Formula	Symmetry	Case	Functional	Remark	Result	experiment
Ti2InN	R-3m	-	rev-vdW-DF2	-	D(E) averaged from about 0.2 eV below to about 0.2 eV above E_F 0.676 states/eV per atom; mean carrier speed at the Fermi energy 2.556 10⁵ m/s	-
trigonal Pb₅Bi₂Po₂S₆	P3̄m1	-	r²SCAN+rVV10	-	formation energy -0.53 eV atom⁻¹	-
monoclinic La₃Ti₃O₈Se₂	P2₁/m	-	r²SCAN+U shifted to the HSE06 gap	-	n at 589 nm along the indicatrix axis 55° from the crystallographic c axis 2.36; 589 nm refractive index along an indicatrix axis inclined at 20° to b 2.52; refractive index at 589 nm for light polarized at 31° to a 2.99	-
trigonal Ir₂CoPdSi₂	P3m1	under biaxial strain of -3% in the (0001) plane	HSEsol	doubtful	strain energy E_s 31.44 meV atom⁻¹; half-trace of the in-plane stress tensor (compression negative) -12.23 GPa	-
cubic BaSrNiSbO₆	F4̄3m	under biaxial strain of +2% in the (001) plane	DFT (PBEsol)	-	strain energy E_s 8.255 meV atom⁻¹; half-trace of the in-plane stress tensor (compression negative) 5.429 GPa	-
monoclinic Bi₃Se₂S₂	C2/m	-	r²SCAN+rVV10	-	shear modulus G 7.9 GPa; Young modulus 22.0 GPa; Poisson's ratio 0.40; mass per unit volume 6.87 g/cc; hydrostatic bulk modulus 31.5 GPa; universal elastic anisotropy index 2.3	-
orthorhombic Sr₂SnS₄	Ama2	(010) surface plane, outermost layer half a plane of Sr, subsurface S	r²SCAN+rVV10	-	surface formation energy 0.59 J/m2	-
trigonal NaTlHfCl₆	P3̄1c	-	r²SCAN+rVV10	-	electric field gradient V_zz at Na 0.21 ×10²¹ V/m²; EFG asymmetry parameter η at the Na site 0.00; magnitude of C_Q(Na) 0.533 MHz; highest nuclear quadrupole resonance frequency of sodium 0.267 MHz; electric field gradient V_zz at Tl -0.079 ×10²¹ V/m²; EFG asymmetry parameter η at the Tl site 0.00	-
TlIn5Cl6	C2/m	-	r²SCAN+rVV10	-	E above hull 81 meV atom⁻¹; cohesive energy 2.93 eV atom⁻¹; mass per unit volume 4.56 g/cc; formation energy with SOC -0.950 eV atom⁻¹	-
hexagonal CrVSe₄	P6̄m2	-	r²SCAN+rVV10	-	dE_g/dP -44.0 meV/GPa; computed V(dE_g/dV) 1.42 eV; d ln M/d ln V 0.52; hydrostatic bulk modulus 32.2 GPa	-
RbNa3Cu2As2	Pm	-	HSE06 hybrid DFT	-	computed bandgap energy 1.07 eV	-
Pd8AgSn2	Immm	-	r2SCAN meta-GGA	-	real relative permittivity (n² − k²) at 633 nm -8.5; imaginary part of the dielectric function at 633 nm 18	-
rhombohedral CdIn₄P₄Se	R3m	-	r²SCAN with spin–orbit coupling	The undoped crystal's own electrons and holes change the coefficient by 10 μV/K or more up to 10¹⁸ per cm³ at 900 K, and the second set's often at heavier doping and lower temperature too. Those values hang on the gap, and on giving electrons and holes the same relaxation time. r2SCAN usually makes a gap too narrow. HSE06 gives these bands a gap of 1.24 eV	undoped electrical conductivity over relaxation time along the a axis at 600 K 0.00067 ×10¹⁸ per Ω m s; undoped electrical conductivity over relaxation time along the a axis at 900 K 0.021 ×10¹⁸ per Ω m s; intrinsic c-axis conductivity normalised by the relaxation time τ at 600 K 0.00057 ×10¹⁸ per Ω m s; intrinsic c-axis conductivity normalised by the relaxation time τ at 900 K 0.018 ×10¹⁸ per Ω m s	-
anatase HfO₂	I4₁/amd	without spin polarization	r²SCAN+U	-	volume per atom 14.0 Å^3/atom	HfO2 (P21/c): volume = 11.53 Å³/atom (diffraction)
RuSe4	C2/m	+3% biaxial strain in the (001) plane, other dimensions held	rev-vdW-DF2	-	D(E) averaged from about 0.2 eV below to about 0.2 eV above E_F 0.305 states/eV per atom; strain energy E_s 18.29 meV atom⁻¹; half-trace of the in-plane stress tensor (compression negative) 4.399 GPa	-
cubic BaFeO₃	-	-	HSE06 hybrid DFT	-	magnitude of the largest Fe magnetic moment within atomic spheres 3.62 Bohr magnetons	-